DFT results

VH2P3O10 (P21/c) / r2SCAN+U / magnetic ordering (Curie) temperature 1.7 K / mean-field transition temperature TMF 2.8 K / θCW 2.8 K / bandwidth of the spin-wave dispersion 1.5 meV / spin-wave stiffness constant D 2.8 meV Å² / exchange stiffness constant Aex 0.01 pJ/m
Pd (Fm-3m) / DFT (r2SCAN) / magnetic ordering (Curie) temperature 446 K / mean-field transition temperature TMF 522 K / θCW 522 K / bandwidth of the spin-wave dispersion 883 meV; vs experimental value: Curie-Weiss temperature = -228 K (fcc, from high-temperature Curie-Weiss fit)
CrYO₄ (I4₁22) / r2SCAN+U / magnetic ordering (Curie) temperature 42 K / mean-field transition temperature TMF 60 K / θCW 60 K / bandwidth of the spin-wave dispersion 59 meV / spin-wave stiffness constant D 89 meV Å² / exchange stiffness constant Aex 0.45 pJ/m; vs experimental value: CrYO4 (I41/amd): Curie temperature = 9.2 K (by magnetic susceptibility)
ReRaF₆ (R3̄m) / DFT (r2SCAN) / magnetic ordering (Curie) temperature 0.38 K / mean-field transition temperature TMF 0.60 K / θCW 0.60 K / bandwidth of the spin-wave dispersion 0.20 meV / spin-wave stiffness constant D 0.28 meV Å² / exchange stiffness constant Aex 0.00 pJ/m
AgRu3O12 (R3c) / DFT (r2SCAN) / magnetic ordering (Curie) temperature 36 K / mean-field transition temperature TMF 65 K / θCW 65 K / bandwidth of the spin-wave dispersion 145 meV / spin-wave stiffness constant D 274 meV Å² / exchange stiffness constant Aex 0.32 pJ/m
BaPdRuO6 (P312) / DFT (r2SCAN) / magnetic ordering (Curie) temperature 90 K / mean-field transition temperature TMF 114 K / θCW 114 K / bandwidth of the spin-wave dispersion 46 meV
TaCrGaO₆ (P4₂nm) / r2SCAN+U / magnetic ordering (Curie) temperature 14 K / mean-field transition temperature TMF 19 K / θCW 19 K / bandwidth of the spin-wave dispersion 9.3 meV / spin-wave stiffness constant D 22 meV Å² / exchange stiffness constant Aex 0.19 pJ/m
Fe₂CoRbCl₈ (P1̄) / DFT (r2SCAN) / magnetic ordering (Curie) temperature 110 K / mean-field transition temperature TMF 193 K / θCW -133 K / bandwidth of the spin-wave dispersion 47 meV
Ti2CuAl3 (R-3m) / DFT (r2SCAN) / magnetic ordering (Curie) temperature 239 K / mean-field transition temperature TMF 396 K / θCW 396 K / bandwidth of the spin-wave dispersion 362 meV
Rh₃MgTl₂F₁₂ (R3̄m) / DFT (r2SCAN) / magnetic ordering (Curie) temperature 80 K / mean-field transition temperature TMF 192 K / θCW 192 K / bandwidth of the spin-wave dispersion 481 meV
NiNbO4 (I41md) / DFT (r2SCAN) / magnetic ordering (Curie) temperature 245 K / mean-field transition temperature TMF 395 K / θCW 395 K / bandwidth of the spin-wave dispersion 416 meV / spin-wave stiffness constant D 408 meV Å² / exchange stiffness constant Aex 2.5 pJ/m
MoSnBiO₆ (P4₂nm) / r2SCAN+U / magnetic ordering (Curie) temperature 21 K / mean-field transition temperature TMF 29 K / θCW 29 K / bandwidth of the spin-wave dispersion 33 meV / spin-wave stiffness constant D 71 meV Å² / exchange stiffness constant Aex 0.24 pJ/m